{"compound": "Sr3CoN3", "space_group": "P63/m", "method": "r²SCAN", "remark": "without LO-TO splitting", "ω_max(Γ) [cm^-1]": 622}
{"compound": "Ba₂Cu₂CoO₂Se₂", "space_group": "I4/mmm", "method": "GGA-PBEsol", "remark": "without LO-TO splitting", "ω_max(Γ) [cm^-1]": 445}
{"compound": "GeTe", "space_group": "Pnma", "method": "r2SCAN+rVV10", "remark": "without LO-TO splitting", "ω_max(Γ) [cm^-1]": 187, "measured": "GeTe (rhombohedral, R3m): highest zone-centre phonon = 123 cm⁻¹ (A1 mode, Raman)"}
{"compound": "Cd₃HgSTe₃", "space_group": "P3m1", "method": "GGA-PBEsol", "remark": "without LO-TO splitting", "ω_max(Γ) [cm^-1]": 264}
{"compound": "MoAs₂", "space_group": "C2/m", "system": "+4.5% axial strain in the [001] direction", "method": "LDA", "remark": "without LO-TO splitting", "ω_max(Γ) [cm^-1]": 319}
{"compound": "VRh", "space_group": "Cmmm", "system": "+0.8% axial strain in the [001] direction", "method": "SevenNet-l3i5 (machine-learned potential)", "remark": "without LO-TO splitting", "ω_max(Γ) [cm^-1]": 251}
{"compound": "MgCu₂In", "space_group": "Fm3̄m", "method": "r²SCAN", "remark": "without LO-TO splitting", "ω_max(Γ) [cm^-1]": 250}
{"compound": "Hf₅CN₄", "space_group": "I4/m", "system": "under 6 GPa pressure", "method": "GGA-PBEsol", "remark": "without LO-TO splitting", "ω_max(Γ) [cm^-1]": 634}
{"compound": "gamma-InSe", "space_group": "R3m", "system": "[11̄00], [112̄0] shear strain component = +3.38%", "method": "PET-OMat-S+D3(BJ) (machine-learned potential)", "remark": "without LO-TO splitting", "ω_max(Γ) [cm^-1]": 221, "measured": "unstrained InSe (gamma (layered), R3m): highest zone-centre phonon = 227 cm⁻¹ (Raman)"}
{"compound": "BaMg₂Cd₃", "space_group": "P4/mmm", "method": "GGA-PBEsol", "remark": "without LO-TO splitting", "ω_max(Γ) [cm^-1]": 197}
{"compound": "alpha-MgPd₃", "space_group": "I4/mmm", "method": "r²SCAN", "remark": "without LO-TO splitting", "ω_max(Γ) [cm^-1]": 254}
{"compound": "B2ClBr5", "space_group": "Pm", "method": "PET-MAD-S 1.6+D3(BJ) (machine-learned potential)", "remark": "without LO-TO splitting", "ω_max(Γ) [cm^-1]": 879}
{"compound": "Pt4Si3Ge", "space_group": "Pm", "system": "-3% uniaxial strain along [001]", "method": "HSE", "remark": "without LO-TO splitting", "ω_max(Γ) [cm^-1]": 411}
{"compound": "Sr₅CaAl₂O₈F₂", "space_group": "Fmm2", "method": "r²SCAN", "remark": "without LO-TO splitting", "ω_max(Γ) [cm^-1]": 757}
{"compound": "Ta₂ZnC", "space_group": "R3m", "method": "HSE", "remark": "without LO-TO splitting", "ω_max(Γ) [cm^-1]": 706}
{"compound": "In₄AsPSb₂", "space_group": "I4̄", "system": "uniaxial [001] strain of +2%, laterally clamped", "method": "MACE-MPA-0+D3(BJ) (machine-learned potential)", "remark": "without LO-TO splitting", "ω_max(Γ) [cm^-1]": 301}
{"compound": "CrAsS₃", "space_group": "Pnma", "method": "r2SCAN+rVV10", "remark": "without LO-TO splitting", "ω_max(Γ) [cm^-1]": 393}
{"compound": "Cr₃WSb₈", "space_group": "P422", "system": "(110) plane strained biaxially by -3.6%, remaining dimensions unchanged", "method": "GGA-PBEsol", "remark": "without LO-TO splitting", "ω_max(Γ) [cm^-1]": 261}
{"compound": "AgNi₂CoF₈", "space_group": "Cmmm", "method": "r2SCAN+U", "remark": "without LO-TO splitting", "ω_max(Γ) [cm^-1]": 512}
{"compound": "RuRh₃", "space_group": "Pmmm", "method": "BEEF-vdW", "remark": "without LO-TO splitting", "ω_max(Γ) [cm^-1]": 219}
{"compound": "Sn₂Hg₂ZnSe₅", "space_group": "I4̄m2", "method": "PET-MAD-S 1.6 (machine-learned potential)", "remark": "without LO-TO splitting", "ω_max(Γ) [cm^-1]": 178}
{"compound": "Sc2S3", "space_group": "P-1", "method": "r²SCAN", "remark": "without LO-TO splitting", "ω_max(Γ) [cm^-1]": 402}
{"compound": "CoAl₃", "space_group": "P4/mmm", "method": "EAM (force field)", "remark": "without LO-TO splitting", "ω_max(Γ) [cm^-1]": 301}
{"compound": "KTaAs₂", "space_group": "I4̄2d", "system": "ε_biax = +1.6% in the (001) plane", "method": "r²SCAN", "remark": "without LO-TO splitting", "ω_max(Γ) [cm^-1]": 298}
{"compound": "NaCaPbInSe₄", "space_group": "Imma", "method": "r²SCAN", "remark": "without LO-TO splitting", "ω_max(Γ) [cm^-1]": 220}
{"compound": "Mn₄P₂O₉", "space_group": "Pnma", "method": "r²SCAN", "remark": "without LO-TO splitting", "ω_max(Γ) [cm^-1]": 1157}
{"compound": "Sc4TiO8", "space_group": "C2/m", "system": "-1.5% biaxial strain in the (010) plane", "method": "r²SCAN", "remark": "without LO-TO splitting", "ω_max(Γ) [cm^-1]": 726}
{"compound": "2H-NbSe₂", "space_group": "P6₃/mmc", "method": "rVV10", "remark": "without LO-TO splitting", "ω_max(Γ) [cm^-1]": 281}
{"compound": "Cs₂Hg₃Ti₂S₈", "space_group": "P1̄", "method": "HSE", "remark": "without LO-TO splitting", "ω_max(Γ) [cm^-1]": 453}
{"compound": "Y2Ni6B", "space_group": "Fm-3m", "method": "MACE-MPA-0 (machine-learned potential)", "remark": "without LO-TO splitting", "ω_max(Γ) [cm^-1]": 498}
{"compound": "Mg₂HgZnS₄", "space_group": "P3m1", "system": "under 1 GPa pressure", "method": "GGA-PBEsol", "remark": "without LO-TO splitting", "ω_max(Γ) [cm^-1]": 385}
{"compound": "WNi2", "space_group": "Immm", "system": "on the lattice of WPt2", "method": "GGA-PBEsol", "remark": "without LO-TO splitting", "ω_max(Γ) [cm^-1]": 162}